| Crystal | Space group | System | Theory | Remark | Result | expt. |
|---|---|---|---|---|---|---|
| NbCrN | P4/nmm | +0.8% biaxial strain in the (100) plane | r2SCAN | - | c-axis length 7.418 Å; ρ 7.852 g/cm^3; mean NN distance 2.089 Å; shortest center-to-vertex distance in the N coordination polyhedron 2.058 Å; first-shell N bond distance (max.) 2.353 Å; lattice strain Δd/d0 of the (100) planes -0.525 % | unstrained NbCrN (Z phase, tetragonal, P4/nmm): c = 7.391 Å |
| Hf2Ni2Au | P4/mbm | (100) biaxial strain, ε = -2% | r2SCAN | - | c-axis length 3.202 Å; ρ 14.40 g/cm^3; mean NN distance 2.546 Å; shortest center-to-vertex distance in the Au coordination polyhedron 2.704 Å; first-shell Au bond distance (max.) 3.202 Å; lattice strain Δd/d0 of the (100) planes 1.817 % | - |
| Sr2ScSbO6 | I4/m | +1.6% biaxial strain in the (110) plane | r2SCAN | - | c-axis length 8.256 Å; ρ 5.458 g/cm^3; mean NN distance 2.127 Å; shortest center-to-vertex distance in the Sc coordination polyhedron 2.064 Å; first-shell Sc bond distance (max.) 2.124 Å; lattice strain Δd/d0 of the (110) planes -0.909 % | unstrained Sr2ScSbO6 (tetragonal): density = 5.49 g/cm³ |
| La2S2Te | R3m | - | rev-vdW-DF2 | doubtful | c-axis length 27.99 Å | - |
| C14H24Si2 | C2/m | - | HSE06+D3 | doubtful: two programs disagree under rVV10 | c-axis length 5.582 Å | a = 14.083, b = 10.649, c = 5.723 Å (single crystal, 173 K, single-crystal X-ray diffraction, on the paper's own axes) |
| TaIr | P4/mmm | ε_[100] = +1%, uniaxial | r2SCAN | - | c-axis length 3.831 Å; ρ 19.47 g/cm^3; mean NN distance 2.797 Å; shortest center-to-vertex distance in the Ta coordination polyhedron 2.797 Å; first-shell Ta bond distance (max.) 2.900 Å; average strain perpendicular to the loading direction -0.267 % | - |
| CsClF6 | R-3 | - | PBEsol | - | c-axis length 7.875 Å; ρ 3.310 g/cm^3; mean NN distance 1.964 Å | - |
| HfFeSi | P4/nmm | - | r2SCAN | doubtful | c-axis length 6.119 Å | - |
| ordered Ta0.5Nb0.5Co2 | P63mc | treated as non-magnetic | PBEsol | doubtful | c-axis length 7.657 Å | - |